DFT results

| compound | symmetry | case | lab value | functional | remark | result |
|---|---|---|---|---|---|---|
| YScAsSe | R3m | - | - | r2SCAN meta-GGA | - | electric field gradient V_zz at Y -2.12 ×10²¹ V/m²; asymmetry parameter η of the Y EFG tensor 0.00; electric field gradient V_zz at Sc 0.15 ×10²¹ V/m²; asymmetry parameter η of the Sc EFG tensor 0.00; magnitude of the Sc quadrupole coupling constant 0.782 MHz; highest nuclear quadrupole resonance frequency of scandium 0.168 MHz |
| Si2BP | I-42d | at 600 K | - | r2SCAN meta-GGA | - | phonon frequency below which 50% of the heat is carried 131 cm^-1; phonon frequency below which 90% of the heat is carried 272 cm^-1 |
| NbCrGaC | P-6m2, hexagonal | - | - | r2SCAN meta-GGA | - | Nb 4d orbital occupancy per atom 4.1; barycentre of the filled part of the Nb 4d band referenced to the Fermi energy -3.14 eV; Cr 3d orbital occupancy per atom 5.0; barycentre of the filled part of the Cr 3d band referenced to the Fermi energy -2.58 eV; Ga 4s orbital occupancy per atom 1.1; barycentre of the filled part of the Ga 4s band referenced to the Fermi energy -6.40 eV |
| Ni4In5Sn3 | P-43m, cubic | - | - | GGA-PBEsol | doubtful | mixing enthalpy with respect to Fm-3m NiSn2 and Fm-3m NiIn2 -21.00 meV/atom |
| RhAl (rhodium aluminide) | Cmme, orthorhombic | - | - | WC | - | electronic DOS in a window of about ±0.2 eV centered on the Fermi energy 0.527 states/eV per atom |
| Ba8RhPt2Ag | P2/m, monoclinic | - | - | r2SCAN meta-GGA | - | plasma frequency ω_p 1.58 eV; v_F,rms 3.53 ×10⁵ m/s; interconnect figure of merit ρλ 73.4 ×10⁻¹⁶ Ω m²; smallest principal plasma frequency 1.37 eV; max. plasma freq. 1.77 eV; electrical resistivity times electron mean free path (ρ·λ) for transport along the best axis 59.1 ×10⁻¹⁶ Ω m² |
| SnNb2O6 (tin niobate) | C2/c, monoclinic | - | SnNb2O6 (C2/c): a = 17.12 Å (film, 20 nm, X-ray diffraction, on the paper's own axes) | BEEF-vdW | - | unit cell dimension a 17.376 angstrom; b lattice parameter 4.941 angstrom; c-axis length 5.710 angstrom; unit-cell angle β 92.04 deg |
| FePt2(001) surface | I4/mmm, tetragonal | 11.3-Å-thick slab | - | DFT-LDA | - | electronic DOS in a window of about ±0.2 eV centered on the Fermi energy 0.858 states/eV per atom; spin polarization near E_F -26.40 %; maximum spin magnetic moment on a single atom 2.979 μ_B |
| IrTe6I3 | R-3c, rhombohedral | - | - | rev-vdW-DF2 | - | average volume per atom 34 Å3/atom |
| TaSiAs | P4/nmm, tetragonal | - | - | r2SCAN meta-GGA | - | Drude plasma energy 2.8 eV; Fermi-surface rms of the electron group velocity 0.45 ×10⁶ m/s; ħω_ln 19 meV; λ-weighted rms phonon frequency √⟨ω²⟩ 24 meV; λ⟨ω²⟩ 170 meV²; median phonon energy weighted by α²F(ω)/ω 20 meV |
| Ag5Al | P4/mmm, tetragonal | uniaxially strained by +0.75% along [100] | - | PET-OMAD-S (machine-learned potential) | - | average volume per atom 16 Å3/atom |
| hexagonal BN(0001)/MgO(100) heterointerface | - | - | - | r2SCAN+rVV10 with HSE06 band edges | - | VBO (film − the substrate) -0.223 eV; CBO (film − the substrate) -1.40 eV |
| Cr deposited on a-HfO2 | - | - | - | r2SCAN meta-GGA | a learned potential made the glass | vacuum work function of the separated metal slab 4.03 eV; work of separation W_sep without relaxation 3.07 J/m^2 |
| MgAg8Ga6 | R-3, rhombohedral | - | - | r2SCAN meta-GGA | - | nearest-neighbour bond length d(Ag–Ga) 2.64 angstrom; nearest-neighbour Ag–Ag distance 2.80 angstrom; nearest-neighbour bond length d(Mg–Ag) 2.98 angstrom |
| Sr4LaMn5O13 | Pm, monoclinic | - | - | r2SCAN+U | - | bulk modulus 134 GPa |
| LiAlP2S6 | C2/c, monoclinic | - | - | r2SCAN meta-GGA | - | slope of the CB edge energy vs. temperature at T = 300 K in a fixed cell -0.32 meV/K; zero-point renormalization of the conduction band minimum at fixed lattice parameters -133 meV; conduction band edge shift at 300 K (fixed lattice) -183 meV |